Computed values

compound	space group	case	experimental value	functional	remark	result
molybdenum trichloride oxide	P-421m, No. 113	-	MoOCl3 (phase not stated): formation enthalpy = -623.08 kJ/mol, or -1.2916 eV/atom	r2SCAN+U+rVV10	-	formation energy -1.3 eV per atom
half-Heusler NaMgP	F-43m, No. 216	-	-	HSE06	-	theoretical least direct gap 2.36 eV
cristobalite-type boron arsenate	-	at 3 GPa	-	PBE0@PBE	-	theoretical band gap 7.6 eV
w-boron monoarsenide	-	-	BAs (F-43m): thermal conductivity = 1320 W/(m K) (295 K); BAs (zincblende, F-43m): thermal conductivity = 1260 W/(m K) (single crystal, 298 K, isotopically pure 10B, highest of many spots, time-domain thermoreflectance), thermal conductivity = 1000 W/(m K) (single crystal, grown by chemical vapor transport)	PET-OMat-S (machine-learned potential)	-	mean lattice thermal conductivity at 300 K 837.1 W/(m K); lattice thermal conductivity across the c axis at 300 K 892.6 W/(m K); lattice thermal conductivity along the c axis at 300 K 726.2 W/(m K); mean lattice thermal conductivity at 300 K with a single isotope of each element 940.9 W/(m K)
Ba3Mn2RuO9	R3m	-	-	r2SCAN+U	-	volume 13 Å³ per atom
Sr2ZnN2	I4/mmm	+2.25% biaxial strain in the (001) plane, other dimensions held	-	PBEsol	-	theoretical smallest direct gap 0.776 eV
ordered InI0.5Br0.5	C2/m, No. 12	2 + 2 superlattice	-	PBEsol	-	volume 33 Å³ per atom
Cu2CdO4	C2/m	-	-	r2SCAN+rVV10	-	theoretical band gap 0.6 eV
AuTeS	P-1, No. 2	-	-	r2SCAN+D4	-	net magnetic moment 0.0 μB per atom
BiBeCl5	P21/c, No. 14	-	-	r2SCAN+rVV10	-	density 3.73 g/cm³; energy above competing phases 35 meV/atom; cohesive energy 3.25 eV/atom
Na3LaI3Br3	R3	-	-	r2SCAN+rVV10	-	volume 35 Å³ per atom
brannerite-type thorium titanate	-	-	highest zone-centre phonon = 765 cm⁻¹ (brannerite (monoclinic), ceramic, Raman spectroscopy)	r2SCAN+rVV10	-	highest vibration at Γ, without the longitudinal shift 769 cm⁻¹; strongest Raman line between 700 and 1400 cm⁻¹ 769 cm⁻¹; scattering efficiency of the strongest Raman line between 700 and 1400 cm⁻¹ 353.3 10⁻⁹ per cm and steradian; scattering efficiency of all the Raman lines between 700 and 1400 cm⁻¹, longitudinal ones aside 353.3 10⁻⁹ per cm and steradian; share of the strongest Raman line between 700 and 1400 cm⁻¹ in the spectrum's area 10 %
Al4P2S3	Cmc21, No. 36	-	-	a calculation of effective masses (r2SCAN on HSE06's structure, without spin-orbit coupling)	-	distance from the holes' edge to the other spin's 0.00 eV
ordered ZnS0.75Se0.25	P-43m, No. 215	-	-	PBEsol	-	lattice constant a 5.429 Å; density 4.533 g/cm³; mean distance to the nearest neighbour 2.341 Å
rocksalt lithium chloride	-	at 2 GPa	LiCl (Fm-3m) at ambient pressure: band gap = 9.5 eV (approximate, exciton absorption not clearly separated, optical absorption)	GW (G0W0@PBE)	-	theoretical smallest direct gap 9.464 eV
Rb2CaSnF6	Fm-3m	-	-	r2SCAN+rVV10	-	volume 19 Å³ per atom
Cr23C6-type Co23B6	-	-	-	r²SCAN	-	density 8.45 g/cm³; energy above competing phases 34 meV/atom; cohesive energy 5.11 eV/atom; states at Fermi level 0.78 per eV per atom
KSbO2	C2/c, No. 15	-	-	r2SCAN+rVV10	-	net magnetic moment 0.0 μB per atom
NaAl2F7	I4/mmm, No. 139	-	-	r²SCAN	-	density 3.54 g/cm³; cohesive energy 4.98 eV/atom
Pt2Sb	Cmc21, No. 36	-	-	r²SCAN	-	density 15.64 g/cm³; cohesive energy 4.87 eV/atom; states at Fermi level 0.23 per eV per atom
CaHg2O2	C2/m, No. 12	-	-	r2SCAN+rVV10	-	density 9.00 g/cm³; cohesive energy 3.43 eV/atom
ordered Cd0.5Hg0.5S0.5Se0.5	P3m1, No. 156	-	-	Stillinger-Weber (force field)	without LO-TO splitting	highest zone-center phonon frequency 344 cm⁻¹
LiFe2F6	P42/mnm	-	-	PBE	-	formation energy -2.3 eV per atom
GaAlO3	R3m	sheet, 2 layers	-	PBE+D3(BJ)	-	cleavage energy 1.0 J/m²
ZrNb2Os	P42/mmc, No. 131	-	-	LDA	-	density 11.37 g/cm³; states at Fermi level 0.90 per eV per atom
Lu4BiO4I	Cmmm	-	-	optB86b-vdW	-	density 9.85 g/cm³; energy above competing phases 21 meV/atom
AgCuClBr	P3m1	-	-	PBEsol	-	mean electron effective mass 0.14 electron masses
NaTlBi2S4	P2/m, No. 10	-	-	r2SCAN+rVV10	-	hole mass in the heaviest direction 0.17 mₑ; holes' distance to the next band at their edge 2.13 eV; electrons' least distance to the next band, among the states near their edge 0.51 eV; holes' least distance to the next band, among the states near their edge 1.99 eV; greatest mass of either carrier in any direction 0.25 mₑ
CaRuO3	Cmcm	-	Debye temperature = 607 K (polycrystal, calorimetric, low-temperature heat capacity)	SevenNet-0 (machine-learned potential)	-	shear modulus (Hill average) 54.45 GPa; Young's modulus (Hill average) 145.0 GPa; Poisson's ratio (Hill average) 0.331; longitudinal speed of sound in a polycrystal 6.288 km/s; transverse speed of sound in a polycrystal 3.159 km/s; elastic Debye temperature 467.1 K
Ta4CPS	R-3m	-	-	r2SCAN+rVV10	-	net magnetic moment 0.0 μB per atom
Pd2Be	I4/mmm, No. 139	-	-	r²SCAN	-	volume 12 Å³ per atom
Ba3MnN3	P63/m	-	-	r²SCAN	-	density 5.31 g/cm³; energy above competing phases -56 meV/atom; cohesive energy 4.21 eV/atom; states at Fermi level 0.33 per eV per atom